HSE12 predicts that C$_{15}$H$_{30}$InN$_3$O$_3$S$_3$ (P-1) has a theoretical smallest direct gap of 5.294 eV.
HSE06 predicts that KTlBr2 (R-3m) has a theoretical smallest direct gap of 4.192 eV, a G$_H$ of 7.17 GPa, a polycrystalline Young's modulus (Hill) of 18.72 GPa, an elastic stiffness c11 of 24.90 GPa, an elastic stiffness c12 of 9.81 GPa and an elastic stiffness c13 of 13.26 GPa.
HSE06 gives Pb3SnSeTe2S (Pmm2, No. 25) (-0.8% biaxial strain in the (001) plane) (remark: doubtful: the cells may differ in a second way, such as a distortion that only some of them made, so their differences needn't come from the stated change) a theoretical smallest direct gap of 0.412 eV.
HSE03 gives ordered In$_{0.25}$Ga$_{0.25}$Al$_{0.5}$N (I-42m) (-2.4% biaxial strain in the (001) plane) a theoretical smallest direct gap of 2.982 eV.
r2SCAN+D3(BJ) predicts that 1T-HfS$_2$ (P-3m1) (+2% uniaxial strain along [0001], other dimensions held) has a theoretical smallest direct gap of 2.260 eV.
HSE06 predicts that huanzalaite (MgO$_4$W) (+1% biaxial strain in the (001) plane, other dimensions held) has a theoretical smallest direct gap of 4.948 eV, a directional harmonic mean hole mass ⟨1/m$_h$*⟩⁻¹ of 2.401 m_e, a strain-induced change in total energy of 1.779 meV/atom and a mean in-plane stress (negative in compression) of 3.084 GPa. Measurements on unstrained MgO4W (wolframite, P2/c) find a band gap of 4.06 eV (direct, optical absorption).
r2SCAN+D3(BJ)-ATM predicts that 10H-SZn has a theoretical smallest direct gap of 2.628 eV. Experiment gives SZn (sphalerite, F-43m) a band gap of 3.6 eV.
DD-r2SCANH+SOC gives α-Na$_2$O$_4$U (+3% shear strain between [010] and [100]) a theoretical smallest direct gap of 4.863 eV.
QSGW gives BaSrLi2Sb2 (P-3m1) a theoretical smallest direct gap of 1.701 eV.
GW (G₀W₀@r2SCAN) predicts that LiSc2NbO6 (R3) has a theoretical smallest direct gap of 5.848 eV.
LDA predicts that half-Heusler CoSbTi (+1.5% biaxial strain in the (001) plane) has a theoretical smallest direct gap of 1.706 eV.
HSE06 predicts that Cl$_4$H$_2$Si$_2$ (P2$_1$/c) (+1% uniaxial strain along [001]) has a theoretical smallest direct gap of 5.804 eV.
HSE06 gives AlLiTe$_2$ (P3m1) a theoretical smallest direct gap of 1.821 eV.
HSE06+D3(BJ) predicts that SnPtS2TeSe (C2/m) (-1.2% uniaxial strain along [010]) has a theoretical smallest direct gap of 1.412 eV.
PBEsol gives ordered Sc$_2$Se$_{1.5}$S$_{0.5}$Te (C2) (on the lattice of Y4Se3STe2) a theoretical smallest direct gap of 1.351 eV.
r2SCAN predicts that the (100) AgO$_4$PZn surface (I-4) (5.1 Å film) has a theoretical smallest direct gap of 2.674 eV.
HSE06 predicts that Bi$_2$O$_8$Sb$_4$Se (P-1) (on the lattice of Bi2Sb4O8S) has a theoretical smallest direct gap of 2.754 eV.
evGW@r2SCAN gives rhombohedral YAl2CNO (R-3m, No. 166) a theoretical smallest direct gap of 2.146 eV.
GW (G₀W₀@PBE) predicts that vacancy-ordered double perovskite Cl$_6$Cs$_2$Pt has a theoretical smallest direct gap of 4.346 eV. In the lab, Cl6Cs2Pt (Fm-3m) shows an optical gap of 2.16 eV (powder).
mBEEF predicts that ordered MgS$_{0.125}$Se$_{0.875}$ (P3m1) has a theoretical smallest direct gap of 3.844 eV.
HSEsol+SOC gives ZnAs2 (Pna21) a theoretical smallest direct gap of 1.854 eV. Experiment gives ZnAs2 (P21/c) a band gap of 0.92 eV.
PBEsol gives ordered Ga$_{0.625}$Al$_{0.375}$As (Cm) (at 4 GPa) a theoretical smallest direct gap of 1.000 eV.
r2SCAN gives the (11-20) BaBiCu surface (P-6m2) (4.6 Å film) a theoretical smallest direct gap of 0.720 eV.
HSE06 predicts that Ag$_2$Br$_4$Cl$_2$Hf (C2/m) has a theoretical smallest direct gap of 3.554 eV.